Q: What does r2SCAN give for orthorhombic Pt₂CoCaSi₂ in Cmmm?
A: The volume is 15.6 Å³/atom.

Task: estimate the PBEsol result for rock-salt rubidium iodide in Fm-3m.
Answer: volume 48.5 Å³/atom
In experiments on it, the volume is 49.21 Å³/atom (diffraction).

Task: estimate the PBEsol result for tetragonal Al₂Hf in I4/mmm.
Answer: volume 17.5 Å³/atom

Q: What does PBEsol give for cubic scandium nitride (biaxial ε∥ = +2.25%, (001) plane)?
A: The volume is 11.5 Å³/atom.
Measurements on unstrained ScN (Fm-3m) find a volume of 10.94 Å³/atom (diffraction).

Q: What does r2SCAN+D4 give for monoclinic AlSbBr₆ in C2/m?
A: The volume is 35.2 Å³/atom.

Q: What does r2SCAN give for tetragonal Be₂Ir in I4/mmm?
A: The volume is 10.1 Å³/atom.

Task: estimate the r2SCAN result for rhombohedral Sn₂Pt₃Li in R-3m.
Answer: volume 17.7 Å³/atom

Task: estimate the r2SCAN result for antiperovskite AlLa₃N in Pm-3m.
Answer: volume 26.6 Å³/atom

Task: estimate the PBEsol result for half-Heusler YNiBi in F-43m.
Answer: volume 21.7 Å³/atom

Task: estimate the PBEsol result for orthorhombic ordered Nb₀.₅Ta₀.₅Mo in Cmmm.
Answer: volume 16.3 Å³/atom

Q: What does r2SCAN+rVV10 give for cubic Y₃Ca in Pm-3m?
A: The volume is 35.3 Å³/atom.

Task: estimate the PBEsol result for rock-salt PbTe in Fm-3m (+1% biaxial strain in the (001) plane).
Answer: volume 34.1 Å³/atom
As measured, unstrained PbTe (Fm-3m) has a volume of 29.18 Å³/atom (diffraction).